Simulation summary

At the r²SCAN level, LaPt4In [F-43m, #216] shows a reflectivity at 450 nm of 55 %, a reflectivity at 550 nm of 58 %, a reflectivity at 633 nm of 55 % and a reflectivity at 650 nm of 54 %. At the r²SCAN level, Hf2NbVGe2 [Immm, #71] shows a bulk modulus of 162 GPa. According to r²SCAN, La8CoNi2Rh [P2/m, #10] has a maximum ρλ over the transport axes of 37.6 ×10⁻¹⁶ Ω m² and a transport spin polarization of -16 %. At the r²SCAN level, Ti5Pt2B8 [Immm, #71] shows a G-modulus of 182 GPa and a modulus of elasticity in tension of 438 GPa. As measured, SeO2 (P42/mbc) has a volume of 14.65 Å³/atom (173 K, diffraction). At the TM level, SeO2 [Fdd2] shows a mean atomic volume of 13.5 Å³/atom. At the r²SCAN level, Ag9ZnIn2 [P4/mmm] shows a bulk modulus of 96 GPa. At the r²SCAN level, ZrZnAl [P6_3/mmc, #194] shows a number of electrons in occupied 4d states per Zr atom of 3.4, a zirconium 4d band centre (filled states only, Fermi level at zero) of -1.93 eV, a number of electrons in occupied 3d states per Zn atom of 9.9, a zinc 3d band centre (filled states only, Fermi level at zero) of -7.52 eV, a number of electrons in occupied 3p states per Al atom of 2.8 and an aluminum 3p band centre (filled states only, Fermi level at zero) of -2.71 eV. According to r²SCAN, CaPtAl4 [Pmma] has an unscreened Drude plasma energy of 3.15 eV, an unscreened plasma energy (minimum over polarisation directions) of 3.00 eV, a lowest-energy plasmon of 14.95 eV, a percentage of solar radiation absorbed by an opaque slab of 43 %, a T_vis of a 10 nm film of 12 % and a hyperbolic bandwidth of 0.00 eV. According to r²SCAN, La2Au2Zn3 [C2/m, #12] (remark: metallic, and in good metals electrons carry most of the heat) has a Pugh ratio (K/G) of 3.45, a longitudinal speed of sound of 3.32 km s⁻¹, a transverse acoustic velocity of 1.52 km s⁻¹, an average sound velocity of 1.71 km s⁻¹, a Debye temp. of 182 K and a minimum lattice thermal conductivity κ_min of 0.45 W m-1 K-1. According to r²SCAN, NiCo3As3S5 [R3, #146] has a ΔHf of -0.42 eV per atom. At the r²SCAN level, Sc4Sb2PSe [P2/m, #10] shows a DOS at EF of 0.29 per eV per atom. At the r²SCAN level, Dy3BiO7 [Cmcm, #63] (remark: 4f levels left out) shows an energy above the hull (EAH) of 13 meV per atom, a mass per unit volume of 8.87 g/cm^3 and a ΔEf with SOC of -2.971 eV per atom. At the r2SCAN+rVV10 with HSE06 band edges level, F vacancy in In2GaF5 [C2/c] (site 8f at 0.06 0.31 0.16, in the growth that favours it most) shows a formation energy at the VBM for charge state +1 of -0.53 eV, a formation energy at the VBM for charge state 0 of 1.56 eV and a formation energy at the VBM for charge state -1 of 3.14 eV. According to r2SCAN+U, Na2CeScCl8 [P2/m, #10] has a m(Ce) of 0.99 Bohr magnetons. According to r2SCAN+rVV10, the HfN(100)–1L-GeS interface (remark: the sheet didn't stay whole) has an unrelaxed W_sep of 1.97 J m-2, an equilibrium interlayer distance deq of 2.79 Å, a contact work function of 2.28 eV and a vacuum level shift on adding the 2D layer of 1.61 eV. According to r²SCAN, CsNaAg2I4 [I222, #23] has a r2SCAN band gap without spin-orbit coupling of 2.51 eV. According to r2SCAN+rVV10, Co2MnSi(110)/hexagonal Si3N4(10-10) (remark: this method failed a lab check: work of separation) has a work of separation of 2.63 J m-2. According to HSE, C on Al's site next to Zn on Al's site in alpha-Al2O3 [R-3c] has an E_bind for Fermi energy at the valence band edge (positive means attraction) of 0.22 eV, an E_bind for Fermi energy at mid-gap (positive means attraction) of 0.81 eV and an E_bind for neutral pair from neutral constituents (positive means attraction) of 4.54 eV. At the HISS level, neutral antisite Nb on the Ir sublattice in Ti3Nb3Ir2 [R32, #155] (32-atom simulation cell) shows a density of states within about 0.4 eV of the Fermi energy of 0.635 states/eV per atom. At the r²SCAN level, the Ir4CuGa3 (001) surface [I4/mmm, #139] shows an electron work function of 4.58 eV. According to r²SCAN, Sr5In [C2/m] has an elastic constant C11 of 30.7 GPa, an elastic constant C12 of 7.4 GPa, an elastic constant C13 of 5.5 GPa, an elastic constant C22 of 34.0 GPa, an elastic constant C23 of 9.5 GPa and an elastic constant C33 of 24.3 GPa. According to r²SCAN, Ra2YIrO6 [Fm-3m, #225] has an imaginary dielectric function ε2 (interband only) at 0.5 eV of 3.0, an imaginary dielectric function ε2 (interband only) at 0.75 eV of 0.41, an imaginary dielectric function ε2 (interband only) at 1 eV of 0.06, an imaginary dielectric function ε2 (interband only) at 1.25 eV of 0.00, an imaginary dielectric function ε2 (interband only) at 1.5 eV of 0.00 and an imaginary dielectric function ε2 (interband only) at 2 eV of 1.1. According to r2SCAN+U, A-site-ordered perovskite YbCu3Mn4O12 has a m(Yb) of -0.76 Bohr magnetons, a m(Cu) of -0.64 Bohr magnetons, a m(Mn) of 2.82 Bohr magnetons and a m(O) of -0.10 Bohr magnetons. At the r2SCAN+rVV10 level, Cr3Si(110)/LuNiSb(110) (remark: this method failed a lab check: work of separation) shows a work of separation of 3.41 J m-2.